Ni4RhPt4 in I4/mmm | r²SCAN | formation enthalpy -0.07 eV/atom
Zr5Ge2As in I4/mcm | r²SCAN | unscreened free-electron (Drude) plasma energy 2.62 eV | minimum unscreened ħω_p over polarizations 1.84 eV | lowest volume plasmon energy E_p 17.72 eV | absorptance averaged over the solar spectrum in the opaque limit 48 % | visible light transmittance of a 10 nm film 29 % | spectral width of the hyperbolic regime 0.00 eV
cesium dodecahydro-closo-dodecaborate in Fm-3, for T = 300 K | r²SCAN | frequency ω at which the normalized cumulative κ_L of 100 nm grains reaches 50% 27 cm⁻¹ | frequency ω at which the normalized cumulative κ_L of 100 nm grains reaches 90% 52 cm⁻¹
B2 NiTi in Pm-3m, at p = 16 GPa | HSE03 | mean density of states in a window of roughly ±0.2 eV centred on E_F 0.826 states/eV per atom | ⟨v_F⟩ 5.123 10⁵ m/s
PbPdIO6 in C2 | r²SCAN | principal EFG component V_zz at the Pb site -10.8 ×10²¹ V/m² | quadrupole asymmetry parameter for lead 0.48 | principal EFG component V_zz at the I site 3.25 ×10²¹ V/m² | quadrupole asymmetry parameter for iodine 0.29 | absolute value of the nuclear quadrupole coupling constant of iodine 54.1 MHz | highest-frequency I NQR line 16.0 MHz
C4H8K2N4NiO10 in P21/c | r2SCAN+U+rVV10 | electron mass 5° off the c-axis 38 m_0
NiPbBr6 in R-3 | GGA-PBEsol | average volume per atom 27.2 Å³/atom
TlYGa2I6 in R3 | r2SCAN+rVV10 | shortest Y–I bond length 3.01 Å | shortest Ga–I bond length 3.16 Å | shortest Tl–I bond length 3.42 Å
SrPt in Pnma | r²SCAN | Im ε_inter at ħω = 0.5 eV 20 | Im ε_inter at ħω = 0.75 eV 38 | Im ε_inter at ħω = 1 eV 28 | Im ε_inter at ħω = 1.25 eV 24 | Im ε_inter at ħω = 1.5 eV 18 | Im ε_inter at ħω = 2 eV 12
Zn2GeSiP4 in I-4, holes in the valence band | r2SCAN + spin-orbit coupling | max. power factor/τ (T = 300 K) 17 ×10¹⁰ W/(m K² s) | max. power factor/τ (T = 600 K) 48 ×10¹⁰ W/(m K² s) | max. power factor/τ (T = 900 K) 83 ×10¹⁰ W/(m K² s)
Na2LiScCl6 in R3, neutral Li-on-Sc antisite defect (LiSc), 40 atoms per supercell | r2SCAN-L | calculated widest band gap in the vicinity of the Fermi level 2.193 eV | calculated E_LUMO − E_HOMO 1.048 eV
Rb3Al2GaBi3H3 in R3 | r2SCAN+D3(BJ) | direction-averaged hole mass m_h (harmonic mean) 0.099 m_0
Mo2Pt3Ni in P-6m2 | HSEsol | lowest zone-center optical phonon frequency (negative if imaginary) 56.52 cm⁻¹
dicesium disulfide in P41212 | r2SCAN+rVV10 | average volume per atom 41.1 Å³/atom [measured: Cs2S2 (Immm): volume = 43.97 Å³/atom (diffraction)]
TiRu6Si5 in Cmmm | r²SCAN | real permittivity ε′ at 633 nm 15 | imaginary part of the dielectric constant at a wavelength of 633 nm 13
silver lanthanum tungstate in I-4 | r2SCAN+rVV10 | average volume per atom 13.8 Å³/atom
MgZrGaAl in Pmmm | r²SCAN | compression modulus 92 GPa
Y3Ni3Ir in Cmcm | r²SCAN | reflectance at a wavelength of 450 nm 56 % | reflectance at a wavelength of 550 nm 57 % | reflectance at a wavelength of 633 nm 57 % | reflectance at a wavelength of 650 nm 57 %
Ca2ZnCdAsP in Pm | MACE-MPA-0 (machine-learned potential) | compression modulus 47 GPa
Fm-3m Ca(111)/Fm-3m CeO2(111) interface | r2SCAN+rVV10 | shortest film–substrate distance 2.45 Å | dipole potential step across the interface -1.19 eV
Rh5Pt6In in Cmmm | r²SCAN | saturation magnetization 0.37 T | spin polarization at E_F -3 %
CdGeAsP in Cc, substitutional Sb impurity at the Ge site (SbGe) | HSE06 | (+/0) thermodynamic transition level above the valence band edge 1.03 eV | (+/0) thermodynamic transition level below the conduction band edge 0.00 eV
manganese(II) metaphosphate in C2/c | r2SCAN+U | compression modulus 77 GPa
SnPb9Si2 in P-4m2 | vdW-DF-cx | calculated band gap 0.00 eV
Ta2HfMoP4 in Pmm2 | r²SCAN | formation enthalpy -0.99 eV/atom
Ba2AuP(11-20) surface in R-3m, t_film = 9.3 Å | r2SCAN+D3(BJ) | surface ionization potential 3.21 eV
BaCuScSe3 in Cmcm | r2SCAN + spin-orbit coupling (remark: The undoped crystal's own electrons and holes change the coefficient by 10 μV/K or more up to 10¹⁸ per cm³ at 900 K, and the second set's often at heavier doping and lower temperature too. Those values hang on the gap, and on giving electrons and holes the same relaxation time. r2SCAN usually makes a gap too narrow. HSE06 gives these bands a gap of 1.37 eV) | electrical conductivity per relaxation time σ/τ of the undoped material at 600 K 0.0013 ×10¹⁸ per Ω m s | electrical conductivity per relaxation time σ/τ of the undoped material at 900 K 0.035 ×10¹⁸ per Ω m s
Li2SrSnTe4 in I-42m | MACE-MPA-0 (machine-learned potential) | elastic stiffness constant C44 11.62 GPa | maximum zone-centre vibrational frequency of the computational cell 286.8 cm⁻¹ | ν_VRH 0.301 | polycrystalline P-wave velocity 2.935 km/s | polycrystalline transverse sound velocity 1.565 km/s | elastic Debye temperature θ_D 162.8 K
BaHf2O5 in C2/m | r²SCAN | frequency of the most intense Raman mode 260 cm⁻¹ | percent area of the most intense Raman band 10 | Raman scattering efficiency S of the strongest mode 44 ×10⁻⁹ per cm per sr | Raman efficiency summed over all modes 440 ×10⁻⁹ per cm per sr | mean ε_∞ 3.96
SrIr2In2 in I4/mmm | r²SCAN | average volume per atom 22.5 Å³/atom
bilayer with MgI2 on top of antimonene | HSE06 with r2SCAN's spin-orbit shift | calculated E_g(antimonene) 1.47 eV | calculated E_g(MgI2) 4.25 eV
magnesium oxide in Fm-3m, uniaxial ε_[110] = +1.6%, ε_⊥ = 0 | HSE06 | calculated direct gap E_g,dir 6.304 eV [measured: unstrained MgO (magnesia, Fm-3m): band gap = 7.8 eV]